When CrNbGe in P-62m, #189 is calculated with DFT (PBEsol), the mass density is 8.40 g/cc, the energy above the convex hull of competing phases is 50 meV per atom and the electronic DOS g(EF) is 0.56 per eV per atom.

When V₄ZnS₈ in F-43m, #216 is calculated with HSE06 hybrid DFT, the calculated energy gap is 1.44 eV.

When Cr₅V₄ in I4/mmm, #139 is calculated with r2SCAN meta-GGA, the relative change in magnetic moment per unit volumetric strain, (dM/M)/(dV/V) is 4.74 and the inverse volume compressibility is 104 GPa.

When SnGe in F-43m (at 0.5 GPa) is calculated with r2SCAN meta-GGA, the lattice parameter along the a axis is 6.109 Å, the mass density is 5.574 g/cc, the mean nearest-neighbour distance is 2.645 Å, the shortest Sn–neighbor distance in the first coordination shell is 2.645 Å, the maximum distance from Sn to its first-shell neighbors is 2.645 Å and the volume strain εV is -0.880 %.

We ran PET-OMAD-S (machine-learned potential) on a Sn(Ge)× center (site 4 of 4) in ordered Sn₀.₁₂₅Si₀.₃₇₅Ge₀.₅ in Fmm2, #42 (32-atom supercell, referenced to the pure elements) and found that its defect formation enthalpy ΔHf is 0.43 eV.

We ran r2SCAN+rVV10 shifted to the HSE06 gap on Cu(C₂SO₄F₃)₂·4H₂O in P-1, #2 and found that its direct optical absorption onset E_onset at 1 μm⁻¹ is 6.18 eV, its calculated offset of the absorption onset above the band gap is 1.55 eV, its direct optical absorption onset E_onset at 10 μm⁻¹ is 6.24 eV, its α_dir(589 nm) is 0.00 per μm and its ideal PCE at 0.5 μm absorber thickness (direct transitions only) is 0.0 %.

When Ta5Nb4V in P4/mmm is calculated with r2SCAN meta-GGA, the K0 is 180 GPa.

We ran r2SCAN+U on AlFeZnO₄ in Imma, #74 (T = 600 K) and found that its κL ∥ a (within one 100 nm grain) is 6.2 W m⁻¹ K⁻¹, its lattice contribution to the thermal conductivity along b within one grain of size 100 nm is 6.4 W m⁻¹ K⁻¹ and its κL along c in a single 100 nm grain is 5.7 W m⁻¹ K⁻¹.

When GdSiO in R-3m, #166 is calculated with r2SCAN shifted to the HSE06 gap, the calculated offset of the absorption onset above the band gap is 0.32 eV, the direct optical absorption onset E_onset at 10 μm⁻¹ is 1.96 eV, the α_dir(589 nm) is 13 per μm and the ideal PCE at 0.5 μm absorber thickness (direct transitions only) is 23.2 %.

When the (10-10) surface of YbZnSn in P63mc (8.0 Å film) is calculated with MACE-MPA-0 (machine-learned potential), the γ_surf is 1.10 J/m^2.

When Y2Ir3Al in R-3m is calculated with r2SCAN meta-GGA, the DOS at the Fermi level (SOC included) is 0.47 per eV per atom and the cohesion energy calculated with SO coupling is 6.13 eV atom⁻¹.

When P-6m2 NbN(10-12) on Fm-3m Cu(100), fit 3 is calculated with r2SCAN+rVV10, the work of separation W_sep is 3.44 J/m^2, the smallest cross-interface atomic separation is 2.51 Å and the work function of NbN minus that of Cu is -0.572 eV.

We ran r2SCAN+rVV10 on rock-salt calcium monoselenide in Fm-3m, #225 (T = 300 K) and found that its median heat-carrier MFP is 38 nm, its median velocity of the phonons responsible for heat conduction is 2.7 km/s and its median lifetime of the phonons responsible for heat conduction is 14 ps.

When sarabauite (CaSb₁₀O₁₀S₆) is calculated with r2SCAN meta-GGA, the bulk modulus divided by modulus of rigidity is 1.92, the vl is 3.11 km/s, the shear sound velocity is 1.73 km/s, the average sound velocity is 1.92 km/s, the characteristic Debye temperature Θ is 209 K and the minimum lattice thermal conductivity is 0.49 W m⁻¹ K⁻¹.

Measurements on V3CaO7 (Pnma) find a volume of 13.02 Å³/atom (275 K, diffraction). We ran r2SCAN+U on V₃CaO₇ in Pnma, #62 and found that its average volume per atom is 13.0 Å3/atom.

We ran r2SCAN meta-GGA on Cr₃V₂Si₃(1 2 1) surface in Ibam, #72 and found that its γ_surf is 2.15 J/m^2.